Computed values

When GaPO₂S₂ [C2, monoclinic] is calculated with r²SCAN, the highest polar longitudinal frequency is 1091 cm-1.

When a complex of a vacancy on the nitrogen sublattice and oxygen replacing nitrogen in wurtzite aluminium nitride is calculated with PBE0 (remark: O_N–v_N(+4) may not be converged), the metastable transition level above valence band (+4/+3) is 0.88 eV.

When Nb(110) deposited on cubic perovskite-structured KTaO₃(110) is calculated with r2SCAN+rVV10 (remark: this method failed a lab check: a work of adhesion's change between two substrates), the work of separation is 1.91 J/m², the work of adhesion (at most twice the metal's surface energy) is 1.91 J/m² and the contact angle is 103 degrees.

When holes in Sr2Nb2O7 [Cmcm] is calculated with HSE06 + spin-orbit coupling, the highest power factor over relaxation time (300 K) is 13 ×10¹⁰ W/(m K² s), the highest power factor over relaxation time (600 K) is 26 ×10¹⁰ W/(m K² s) and the highest power factor over relaxation time (900 K) is 35 ×10¹⁰ W/(m K² s).

Experimentally, NdTiO3 (Pnma) has an ordered moment of 0.535 μB (for Ti, by neutron diffraction). When perovskite NdTiO₃ is calculated with HSE06 (remark: 4f moments left out), the sizes of the largest moments within atomic spheres (Ti) is 0.68 μB.

We ran r2SCAN + spin-orbit coupling on V₂O₂(CN₂) [P3̄m1, trigonal] and found that its orbital moments (spins along c, V) is -0.024 μB and its orbital moments (spins along a, V) is -0.030 μB.

When C8H5BrN4 [P-1] (at 3 GPa) is calculated with r2SCAN+D3(BJ), the calculated band gap is 2.69 eV.

We ran r2SCAN+rVV10 on C₁₈H₁₄N₄O₂ [P1̄, triclinic] and found that its elastic constant (C45) is -2.3 GPa, its elastic constant (C46) is -0.5 GPa and its elastic constant (C56) is -0.3 GPa.

We ran PET-OMAD-S (machine-learned potential) on GeHgS₂ [P3̄m1, trigonal] and found that its formation energy is -0.19 eV per atom.

When cubic Rb₂PbCl₆(111) covered by hexagonal LaSeF(0001) is calculated with r2SCAN+rVV10 with HSE06 band edges, the valence offset (film less substrate) is 1.08 eV and the conduction offset (film less substrate) is 1.25 eV.

We ran r2SCAN+rVV10 on glassy Ge₈Se₉₂ (remark: a learned potential made the glass) and found that its electronic dielectric constant is 6.95 and its static dielectric constant is 8.40.

When TaMnIrTl [F-43m] is calculated with PBEsol, the density of states within about 0.4 eV of the Fermi level is 0.666 states/eV per atom and the highest zone-centre vibration of the computed cell is 229.4 cm⁻¹.

We ran MGGAC on Au3NbSe3Te [R3m] (remark: doubtful) and found that its electron effective mass is 1.37 electron masses.

We ran r²SCAN on carbon replacing aluminum in α-aluminium oxide (remark: the host may rearrange around C_Al(-3)) and found that its transition level above valence band (-1/-3) is 5.21 eV.

When LaCr(AsO₄)₂ [P3̄m1, trigonal] is calculated with r2SCAN+U, the volume is 13.9 Å³ per atom.

We ran PET-OMAD-S (machine-learned potential) on In₅AuAlN₇ [R3m, rhombohedral] and found that its volume is 11.9 Å³ per atom.

We ran r²SCAN on Ti3Nb3Si2 [R32] and found that its calculated band gap is 0.00 eV.

When a complex of hydrogen in an interstitial position and tellurium replacing arsenic in cubic aluminium arsenide is calculated with HSE06 (remark: Te_As–H_i(+2) is lower with its parts further apart), the transition level above valence band (+2/0) is 0.40 eV and the transition level below conduction band (+2/0) is 1.69 eV.

When MgCd₄Te₅ [R3m, rhombohedral] (uniaxial ε_[11̄00] = +2.25%, ε⊥ = 0) is calculated with PBEsol, the energy relative to the unstrained cell is 3.280 meV/atom and the uniaxial stress, positive in tension is 1.360 GPa.

When La₂MgNbO₆ [P2₁/c, monoclinic] is calculated with r²SCAN, the field gradient Vzz (La) is -11.3 ×10²¹ V/m², the field gradient's asymmetry (La) is 0.41, the quadrupole coupling size (La) is 56.4 MHz, the highest NQR line (La) is 11.9 MHz, the field gradient Vzz (Mg) is -0.22 ×10²¹ V/m² and the field gradient's asymmetry (Mg) is 0.96.

We ran r²SCAN on a complex of nitrogen replacing oxygen and fluorine replacing oxygen in hafnon (hafnium orthosilicate) and found that its metastable transition level above valence band (+4/+3) is -0.71 eV and its metastable transition level above valence band (0/-1) is 5.83 eV.

When In₇PAs₆ [R3m, rhombohedral] (under uniaxial strain of +1% in the [112̄0] direction) is calculated with SevenNet-0+D3(BJ) (machine-learned potential), the lowest optical phonon at the zone centre (negative if imaginary) is 22.71 cm⁻¹.

When Ca₃Mg₇Ag₄ [C2/m, monoclinic] is calculated with r²SCAN, the plasma frequency is 4.70 eV, the rms Fermi velocity is 6.46 ×10⁵ m/s, the resistivity times mean free path is 15.6 ×10⁻¹⁶ Ω m², the lowest plasma frequency is 3.81 eV, the highest plasma frequency is 5.57 eV and the resistivity times mean free path along best axis is 11.7 ×10⁻¹⁶ Ω m².

When O on F's site in La3Mo4O16F [P-1] is calculated with r2SCAN with HSE06 band edges, the unpaired electrons (charge +1) is 0.00, the unpaired electrons (charge 0) is 1 and the unpaired electrons (charge -1) is 0.00.

We ran r²SCAN on Mo₆GaAl [Pm3̄, cubic] and found that its elastic constant (C11) is 452 GPa, its elastic constant (C12) is 134 GPa and its elastic constant (C44) is 111 GPa.

We ran HSE06 on BaBiGaO4 [P21/m] and found that its calculated band gap is 4.12 eV.

When Rh₄Pt₂Sn₂B [I4/mmm, tetragonal] is calculated with r²SCAN, the reflectance (450 nm) is 58 %, the reflectance (550 nm) is 63 %, the reflectance (633 nm) is 63 % and the reflectance (650 nm) is 63 %.

We ran r²SCAN on LaCo₅Si₃ [Cmcm, orthorhombic] (remark: metallic, and in good metals electrons carry most of the heat) and found that its bulk over shear modulus is 2.27, its longitudinal sound speed is 5.82 km/s, its transverse sound speed is 3.07 km/s, its mean sound speed is 3.43 km/s, its Debye temperature is 423 K and its minimum lattice thermal conductivity is 1.1 W/(m K).

When manganese replacing magnesium in tetragonal strontium magnesium tungstate is calculated with r2SCAN with HSE06 band edges (remark: further charges may be stable), the emission width at 300 K (hole capture at charge +1) is 0.79 eV.

We ran r²SCAN on Ti₃NbIr₂ [Cmmm, orthorhombic] and found that its resistivity times mean free path along worst axis is 25.7 ×10⁻¹⁶ Ω m².

We ran r²SCAN on LiLa₂RuO₆ [P2₁/c, monoclinic] (at 300 kelvin) and found that its lattice thermal conductivity within one 100 nm grain (a) is 2.4 W/(m K), its lattice thermal conductivity within one 100 nm grain (b) is 1.8 W/(m K) and its lattice thermal conductivity within one 100 nm grain (c) is 2.5 W/(m K).

When InGeSb₂ [R3̄m, rhombohedral] is calculated with WC, the density of states within about 0.2 eV of the Fermi level is 0.529 states/eV per atom and the mean Fermi velocity is 9.770 10⁵ m/s.